Computed values

Q: What does r²SCAN give for Zr3Zn2Al [Cmmm]?
A: The closest Zr–Zn contact distance is 2.87 Å and the closest Zr–Al contact distance is 2.90 Å.

Q: What does r2SCAN + spin-orbit coupling give for C16H13BrN2O2 [P-1, triclinic]?
A: The spin splitting of the valence band is 0.00 meV, the spin-splitting coefficient α_VB is 0.00 eV Å, the CB spin splitting is 0.00 meV and the linear spin-splitting coefficient of the conduction band is 0.00 eV Å.

Task: estimate the HSE06 result for Cu2PbO2 [C2/c, monoclinic].
Answer: calculated electronic band gap 1.6 eV
Experiment gives it a band gap of 1.7 eV (powder, optical measurement).

Q: What does r²SCAN give for YZr2Cu [P4mm, tetragonal]?
A: The ΔH_f is 0.0 eV per atom.